First-principles data

PET-OMAD-S (machine-learned potential) predicts that tetragonal Al3GaN4 (space group P-4m2) has a V/N of 10.7 Å^3/atom. HSEsol predicts that tetragonal Ag2BaTe2 (space group I4/mmm) has a V/N of 28.2 Å^3/atom. r2SCAN meta-GGA gives orthorhombic ReScB2 (space group Pnma) a V/N of 11.4 Å^3/atom. r2SCAN meta-GGA predicts that AlVO4 (space group Cmcm) (no spin) has a V/N of 10.8 Å^3/atom. r2SCAN+rVV10 gives rhombohedral AuBa2Li7 (space group R3m) a V/N of 28.5 Å^3/atom. r2SCAN+U+rVV10 gives monoclinic iron orthoniobate (space group C2/m) a V/N of 12.7 Å^3/atom. Measurements on it find a volume of 12.11 Å³/atom (diffraction). GGA-PBEsol predicts that zinc-blende AlP (space group F-43m) has a V/N of 20.5 Å^3/atom. GGA-PBEsol predicts that cubic MgLiAs (space group F-43m) (at 10 GPa) has a V/N of 16.8 Å^3/atom.